Computed values

| Formula | Symmetry | System | Theory | Remark | Result | observed |
|---|---|---|---|---|---|---|
| monoclinic TeSO4 | Cc, monoclinic | - | r2SCAN, of the electrons alone, at long wavelengths | - | optical index n 1.989; Δn 0.265 | - |
| cubic TiRuRhGa | F-43m, cubic | - | r2SCAN meta-GGA | - | formation energy -0.9 eV atom⁻¹ | - |
| I4mm Pb2ZrTiO6(100) [perovskite (110)] on Cmc21 Sr2Nb2O7(010) | - | - | r2SCAN+rVV10 with HSE06 band edges | - | valence band offset (Pb2ZrTiO6 relative to Sr2Nb2O7) 1.65 eV | - |
| La2MgZnS5 | Cmc21 | - | HSE06 hybrid DFT | - | computed smallest direct gap 2.24 eV; computed electronic band gap E_g with SOC included 2.00 eV | - |
| Zn2WO4 | Imm2 | wavelength: 248 | HSE06 with independent particles, at long wavelengths | - | independent-particle refractive index n(λ → ∞) from the HSE06 band structure 2.29; long-wavelength birefringence in the independent-particle approximation with HSE06 bands 0.567 | - |
| orthorhombic carborundum | I2_12_12_1, orthorhombic | pressure: 20 GPa | HSEsol | doubtful: the k-points may have missed a band edge, or a crossing of bands | computed band gap E_g 0.2 eV | SiC (α (hexagonal), P63mc) at ambient pressure: band gap = 3.0 eV |
| tetragonal calcium silicon nitride(110) slab | I-42d, tetragonal | film thickness 7.4 Å | HSE06 hybrid DFT | - | computed minimum direct band gap 3.765 eV | bulk CaSiN2 (orthorhombic, Pbca): optical gap = 4.16 eV (approximate value, diffuse reflection spectrum) |
| cubic Sc12Ni6In | Im-3, cubic | - | r2SCAN meta-GGA | - | electron occupation of the 5p subshell per indium atom 3.1; centre of gravity of the occupied In 5p states with respect to the Fermi energy -1.77 eV | - |
| orthorhombic SrGa2Se2S2 | Cccm, orthorhombic | conduction-band electrons | HSE06 + spin-orbit coupling | - | maximum S²σ/τ at room temperature for abs(S) ≥ 100 μV/K 3.2 ×10¹⁰ W/(m K² s) | - |
| trigonal Sr9Pb3O2 | P-3m1, trigonal | - | HSE06 hybrid DFT | - | computed smallest direct gap 0.33 eV | - |
| tetragonal Zn3P2S8 | P-4n2, tetragonal | antisite sulfur on the zinc sublattice (S(Zn)), site multiplicity 4, Wyckoff letter h, frac. coords 0 0.5 0.02 | DD-RSH-CAM | - | (+/0) donor level above the valence band 0.45 eV; (+/0) donor level below the conduction band 3.61 eV; (0/−) acceptor level above the valence band 1.99 eV; (0/−) acceptor level below the conduction band 2.07 eV; (−/2−) double acceptor level above the valence band 2.25 eV; (−/2−) double acceptor level below the conduction band 1.81 eV | - |
| monoclinic Nb5Sn | C2/m, monoclinic | - | r2SCAN meta-GGA | - | G 58 GPa; Young's modulus 156 GPa | - |
| rhombohedral CsNpTe2 | R-3m, rhombohedral | - | r2SCAN+rVV10 shifted to the HSE06 gap | - | static index of refraction (electronic only) 2.52; clamped-ion dielectric permittivity ε(∞) 6.33; refractive index n (λ = 589 nm) 3.00; Δn (long-wavelength limit) 0.343; birefringence at a wavelength of 589 nm 1.020; direct optical absorption onset E_onset at 1 μm⁻¹ 1.66 eV | - |
| orthorhombic La4SeS5 | Immm, orthorhombic | - | r2SCAN+rVV10 and r2SCAN | - | α_e 2.02; conduction-band polaron binding energy 64 meV; polaronic electron mass 0.87 mₑ; average energy of the polar longitudinal-optic modes 31 meV | - |
| Al3W on amorphous Al2O3 | - | - | r2SCAN meta-GGA | a learned potential made the glass | vacuum work function of the electrode cleaved from the insulator 4.22 eV; W_sep (unrelaxed) 1.50 J m-2 | - |
| monoclinic Zn4TeSeCl4 | C2/m, monoclinic | - | DFT-LDA | doubtful: it includes the strain energy of another functional's geometry | formation energy -0.8 eV atom⁻¹ | - |
| monoclinic Ti5S2 | C2/c, monoclinic | - | r2SCAN meta-GGA | - | unscreened free-carrier plasma energy ħω_p 2.07 eV; minimum unscreened plasma energy over polarizations 1.58 eV; lowest volume plasmon energy E_p 20.74 eV; solar absorptance of an opaque sample 42 %; daylight transmittance of a 10 nm film 21 %; spectral width of the indefinite-permittivity range 0.00 eV | - |
| rhombohedral V4MoSe9S | R3m, rhombohedral | - | r2SCAN+rVV10 | metallic, and in good metals electrons carry most of the heat | B/G 1.65; compressional wave velocity 3.78 km/s; transverse acoustic velocity 2.19 km/s; Debye-averaged speed of sound 2.43 km/s; Debye temperature θ_D 265 K; minimum lattice thermal conductivity κ_min 0.61 W/mK | - |
| Fm-3m Pt(110) on P21/c Ca3WO6(010) | - | - | r2SCAN+rVV10 | - | shortest interfacial contact distance 2.00 Å; dipole-induced potential shift at the interface 1.03 eV | - |
| pyrophanite (MnTiO3) | R-3 | - | r2SCAN+U | - | maximum magnetic moment on an individual atom 4.16 μ_B; μ_0M_s 0.00 T; magnetic energy difference ΔE = E_other − E_FM (lowest-energy other order) -29 meV per magnetic atom | ordered moment = 4.55 μB (powder, for Mn, 4.2 K, neutron diffraction) |
| AgZnPO4 | P21 | F on O's site, site 2a at 0.33 0.47 0.16, in equilibrium with the phases into which the crystal would decompose | r2SCAN with HSE06 band edges | - | formation energy (E_F = E_g/2) 1.44 eV | - |
| monoclinic Ti2Pd5 | C2/c, monoclinic | - | r2SCAN meta-GGA | - | G 46 GPa; Young's modulus 127 GPa | - |
| orthorhombic BaCaMnTe3 | Cmcm, orthorhombic | - | r2SCAN+rVV10 | - | magnitude of the Ca quadrupole coupling constant 0.161 MHz; highest zero-field quadrupole resonance frequency of the Ca nuclei 0.034 MHz; electric field gradient (EFG) V_zz at manganese nuclei -2.09 ×10²¹ V/m²; manganese electric field gradient (EFG) asymmetry parameter 0.60; magnitude of the Mn quadrupole coupling constant 16.7 MHz; highest zero-field quadrupole resonance frequency of the Mn nuclei 4.72 MHz | - |
| amorphous Si0.68Ca0.32OxNy (N/(N+O) = 0.58) | - | - | r2SCAN+rVV10 | a learned potential made the glass | phonon heat capacity C_v(100 K) in the harmonic approximation 0.235 J g⁻¹ K⁻¹; phonon heat capacity C_v(150 K) in the harmonic approximation 0.385 J g⁻¹ K⁻¹; phonon heat capacity C_v(200 K) in the harmonic approximation 0.512 J g⁻¹ K⁻¹; phonon heat capacity C_v(250 K) in the harmonic approximation 0.617 J g⁻¹ K⁻¹; phonon heat capacity C_v(300 K) in the harmonic approximation 0.703 J g⁻¹ K⁻¹; phonon heat capacity C_v(400 K) in the harmonic approximation 0.828 J g⁻¹ K⁻¹ | - |
| Fe7Ge | I4/mmm | - | r2SCAN meta-GGA | - | electronic DOS in a window of about ±0.2 eV centered on the Fermi energy 0.485 states/eV per atom; spin polarization P close to the Fermi level -25.09 %; maximum site-projected spin moment 2.662 μ_B | - |
| FeB-type TiSi | Pnma | (110) surface | r2SCAN meta-GGA | - | work function φ 4.1 eV | - |
| tetragonal Zr2Pd2InP | I-42d, tetragonal | +2.25% (100) biaxial strain | r2SCAN meta-GGA | - | median optical transition energy E_med 2.588 eV; energy relative to the unstrained structure 10.79 meV/atom; mean biaxial stress (tension positive) 3.823 GPa | - |
| tetragonal gadolinium dicarbide | - | - | r2SCAN+rVV10 | in its own antiferromagnetic order | magnetic moment 0.0 Bohr magnetons per atom | - |
| Na2BaCd2Sn2 | R-3m | - | r2SCAN meta-GGA | - | L* 73; CIELAB red-green coordinate a* 2; colour coordinate b* -5; CIE 1976 a,b chroma 5 | - |
| orthorhombic ScHf2Zn2 | Cmcm, orthorhombic | - | r2SCAN meta-GGA | - | unscreened free-carrier plasma energy ħω_p 2.46 eV; minimum unscreened plasma energy over polarizations 1.44 eV; lowest volume plasmon energy E_p 15.30 eV; solar absorptance of an opaque sample 44 %; daylight transmittance of a 10 nm film 21 %; spectral width of the indefinite-permittivity range 0.00 eV | - |
| tetragonal ScGa2Al | P4/mmm, tetragonal | - | r2SCAN meta-GGA | - | elastic constant C11 166 GPa; elastic constant C12 39.7 GPa; elastic constant C13 46.5 GPa; elastic constant C33 189 GPa; elastic constant C44 50.8 GPa; elastic constant C66 59.7 GPa | - |
| hexagonal Sc3PtAl3Ge2 | P-62m, hexagonal | - | r2SCAN meta-GGA | - | avg. Bader charge (Sc) 1.51 e; avg. Bader charge (Pt) -4.20 e; avg. Bader charge (Al) 1.55 e; avg. Bader charge (Ge) -2.49 e | - |